Simulation summary

| formula | symmetry | system | theory | remark | result | lab value |
|---|---|---|---|---|---|---|
| CrSi2-type TaGe2 | - | isolated W solute atom | r2SCAN | it replaces Ta | ΔH_sol at saturation 0.55 eV; ΔV -2.7 Å³ per solute atom | - |
| ordered In0.5Al0.5N | I-42d | at a temperature of 300 K | r2SCAN | - | median phonon MFP for thermal transport 400 nm; median group velocity vg of the heat carriers 4.0 km s⁻¹; median lifetime of the phonons responsible for heat conduction 100 ps | - |
| KNiTc2O8 | C2/m | - | HSE06 | - | calculated spin-resolved band gap (one channel) 4.11 eV | - |
| ScLaRu2Sn2 | P4mm | - | PBEsol | - | lowest Γ-point phonon frequency excluding acoustic modes (imaginary reported as negative) 84.13 cm-1; basal-plane resistivity due to electron-phonon scattering at room temperature 48.72 uOhm cm; phonon-induced electrical resistivity in the c direction at room temperature 77.95 uOhm cm; electron-phonon coupling constant λ 0.352; electron mean free path λ (300 K) 4.426 nm | - |
| SrCu2Al9 | P6/mmm | - | WC | - | cell volume per atom 18.2 Å^3/atom | - |
| Bi2Sr2O5 | P21/m | Pb_Bi center, site multiplicity 2, Wyckoff letter e, coordinates 0.62 0.25 0.04 | HSE06 | further charges may be stable | charge-state transition level (0/-1) referenced to the VBM 1.12 eV; charge-state transition level (0/-1) under the CBM 2.09 eV | - |
| Mg3Ag3Sn | P63/m | - | r2SCAN | - | Vzz(Sn) -6.90 ×10²¹ V/m²; electric field gradient asymmetry η at the tin nucleus 0.00 | - |
| CsMnN3O6 | R3 | - | r2SCAN+U | - | mn* parallel to the (001) plane 15 mₑ; me* along c 16 mₑ | - |
| Ti3MnS8 | R-3m | - | HSE06 | - | calculated minimum direct band gap 0.40 eV | - |
| C18H14N4 | P-1 | - | r2SCAN+rVV10 | - | conduction-band density-of-states effective mass 7.2 mₑ; effective density of states in the conduction band at room temperature 4.9e+20 cm^-3; ΔE to next CB 0.02 eV; mh* 2.2 mₑ; valence-band density-of-states effective mass 2.8 mₑ; NV (300 K) 1.2e+20 cm^-3 | - |
| AlB2P2As | P21 | neutral As_P center (next to 4 B), supercell of 48 atoms | r2SCAN | - | mean outward relaxation of the nearest neighbours around the defect 0.077 Å; largest displacement magnitude among host-lattice atoms 0.084 Å | - |
| gamma′-AlNi3 | Pm-3m | - | vdW-DF2 | - | D(E) averaged from about 0.2 eV below to about 0.2 eV above EF 0.958 states/eV per atom; average Fermi velocity 2.320 10⁵ m/s; spin polarization ratio near the Fermi energy -44.41 %; maximum site-projected spin moment 0.244 Bohr magnetons | ordered moment 0.075 μB (cubic Cu3Au type (L1_2), for Ni, magnetisation) |
| RhPdSr2O6 | C2/m | - | r2SCAN | - | C46 -10.0 GPa | - |
| Al3PdSc2 | P63/mmc | - | r2SCAN | - | free-carrier plasma frequency 2.83 eV; square root of the mean-square Fermi velocity 2.97 ×10⁵ m/s; product of electrical resistivity ρ and carrier mean free path λ 19.9 ×10⁻¹⁶ Ω m²; minimum plasma frequency 2.50 eV; largest principal value of ωp 3.39 eV; best-axis ρλ 13.4 ×10⁻¹⁶ Ω m² | - |
| Hg4Rb3CsBr12 | R32 | - | r2SCAN+rVV10 | - | Vzz(Cs) -0.04 ×10²¹ V/m²; electric field gradient asymmetry η at the cesium nucleus 0.00; unsigned quadrupole coupling constant (QCC) of Cs 0.0034 MHz; Cs NQR frequency ν_NQR (highest line) 0.0007 MHz; Vzz(Rb) -1.06 ×10²¹ V/m²; electric field gradient asymmetry η at the rubidium nucleus 0.68 | - |
| Ti2ON2 | P1 | - | r2SCAN shifted to the HSE06 gap | - | n∞ 2.99; high-frequency dielectric constant 8.93; index of refraction at 589 nm 3.30; long-wavelength birefringence 0.046; birefringence at 589 nm 0.078; E_onset (direct absorption, α = 1/μm) 2.51 eV | - |
| ordered La2Ga0.5Al0.5 | C2/m | - | r2SCAN | - | C44 25.5 GPa; C55 22.3 GPa; C66 27.3 GPa; C15 -13.9 GPa; C25 -4.8 GPa; C35 1.3 GPa | - |
| FeBrCl5 | C2 | - | r2SCAN+U+rVV10 | - | magnetic moment per atom 0.00 μ_B/atom | - |
| Ba2TiSe2S2 | I4/mmm | - | r2SCAN+SOC | The undoped crystal's own electrons and holes change the coefficient by 10 μV/K or more up to 10²⁰ per cm³ at 300 K, up to 10²⁰ at 600 K and up to 10²¹ at 900 K, and the second set's often at heavier doping and lower temperature too. Those values, of which some even have their sign reversed, hang on the overlap, and on giving electrons and holes the same relaxation time. r2SCAN can close a real gap. HSE06 gives these bands a gap of 0.36 eV | σ/τ at zero doping and T = 300 K 2.5 ×10¹⁸ per Ω m s; σ/τ at zero doping and T = 600 K 5.5 ×10¹⁸ per Ω m s; σ/τ at zero doping and T = 900 K 9.3 ×10¹⁸ per Ω m s | - |
| As3Se4 | C2/m | - | OFR2 | - | D(E) averaged from about 0.4 eV below to about 0.4 eV above EF 0.195 states/eV per atom | - |
| HfCr2Al4 | I4/mmm | - | r2SCAN | - | n(Hf 5d) per atom summed over filled states 3.3; occupied Hf 5d band centre relative to EF -2.09 eV; n(Cr 3d) per atom summed over filled states 5.1; occupied Cr 3d band centre relative to EF -2.56 eV; n(Al 3p) per atom summed over filled states 2.3; occupied Al 3p band centre relative to EF -3.71 eV | - |
| MgV2O10P2 | C2 | - | r2SCAN+U | - | energy above hull (E_hull) 60 meV atom⁻¹; crystallographic density Dx 3.12 g/cm3 | - |
| GaTe | P-6m2 | - | HSE06 | - | calculated 1L band gap 2.25 eV | - |
| Zr2InN | Cmcm | - | r2SCAN | - | n(N 2p) per atom summed over filled states 4.0; occupied N 2p band centre relative to EF -5.26 eV | - |